Compound & Space group & Case & experiment & Functional & Result \\
\hline
La2Fe2O3S2 & I4/mmm & at 300 K & - & r2SCAN meta-GGA & frequency below which heat is carried (50%) 79 cm-1; frequency below which heat is carried (90%) 370 cm-1 \\
monoclinic BaLaN$_{4}$ & No. 5 & - & - & r2SCAN meta-GGA & colour CIELAB (L*) 76; colour CIELAB (a*) 5; colour CIELAB (b*) 29; colour CIELAB (C*) 29 \\
beta-nickel monoaluminide & - & - & bulk modulus = 166 GPa & PET-OMat, Reuss's bound at 300 K, on a structure that the potential relaxed and DFT didn't & bulk modulus 149 GPa \\
monoclinic C$_{2}$H$_{5}$ClN$_{4}$ & No. 14 & - & - & r2SCAN+rVV10 & energy above hull 291 meV/atom; cohesive energy 4.08 eV/atom; density 1.57 g/cm³ \\
IrPtB & P21/m & - & - & r2SCAN meta-GGA & states at the Fermi level per eV per atom of its element (Ir 5d) 0.47; states at the Fermi level per eV per atom of its element (Pt 5d) 0.36; states at the Fermi level per eV per atom of its element (B 2p) 0.10 \\
orthorhombic ZrMoMn & No. 74 & - & - & r2SCAN meta-GGA & elastic constant (C44) 49.2 GPa; elastic constant (C55) 64.6 GPa; elastic constant (C66) 57.6 GPa \\
HfMn2 & P63/mmc & (10-10) surface, ending in Mn over 2 Hf & - & r2SCAN meta-GGA & outer atoms move out from slab middle (Mn) 0.12 Å \\
rhombohedral RbYS$_{2}$ & No. 166 & - & RbYS2 (R-3m): band gap = 4.04 eV (doped, band edge in photoluminescence excitation) & GW (G0W0 from r2SCAN) & calculated least direct gap 4.80 eV; quasiparticle weight at valence top 0.78; quasiparticle weight at conduction bottom 0.81; calculated band gap with spin-orbit coupling 4.02 eV; calculated least direct gap with spin-orbit coupling 4.76 eV \\
Y3InAs2Te2 & R-3m & - & - & r2SCAN meta-GGA & net magnetic moment 0.00 μB/atom \\
orthorhombic Ti$_{6}$TaIr$_{5}$ & No. 65 & - & - & r2SCAN meta-GGA & formation energy -0.83 eV/atom \\
tetragonal Fr$_{2}$AuO$_{2}$ & No. 139 & - & - & r2SCAN+rVV10 & plasma frequency 0.80 eV; rms Fermi velocity 1.36 ×10⁵ m/s; resistivity times mean free path 108 ×10⁻¹⁶ Ω m²; lowest plasma frequency 0.22 eV; highest plasma frequency 0.97 eV; resistivity times mean free path along best axis 74.3 ×10⁻¹⁶ Ω m² \\
cubic ScNi$_{2}$In & No. 225 & - & - & phonons alone in r2SCAN, at 300 K & mean free path of electrons at 300 K in r2SCAN 7.0 nm \\
tetragonal Ru$_{3}$CuAl$_{4}$ & No. 123 & - & - & PET-OMAD-S (machine-learned potential) & lowest optical phonon at the zone centre (negative if imaginary) 113.8 cm⁻¹ \\
orthorhombic HoScS$_{3}$ & No. 62 & calculated at 300 K & - & r2SCAN meta-GGA & median free path (heat carriers) 9.3 nm; median speed (heat carriers) 2.0 km/s; median lifetime (heat carriers) 5.9 ps \\
tetragonal Mn$_{2}$FeCo & No. 119 & - & - & MEAM (force field) & bulk modulus 168 GPa \\
(V$_{x}$Al$_{1-x}$)$_{2}$O$_{3}$ (x = 0.875) & No. 15 & substitutionally disordered alloy & - & r2SCAN+U & mixing energy 16.0 meV/atom; interaction parameter 0.365 eV per shared site; density 4.80 g/cm³; volume above Vegard's law 0.2 % \\